DFT results

- Cs$_{5}$Ga$_{3}$Se$_{7}$ (C2/m): r²SCAN+rVV10 V/N 35 A^3/atom [lab value: volume 35.97 Å³/atom (diffraction)]
- Tl$_{2}$PbVCl$_{6}$ (P$\bar{1}$): r²SCAN+U+rVV10 effective hole mass along a direction 8 degrees from the crystallographic b axis 4.5 m0, hole effective mass m$_{h}$* at 14° from the (100) normal 21 m0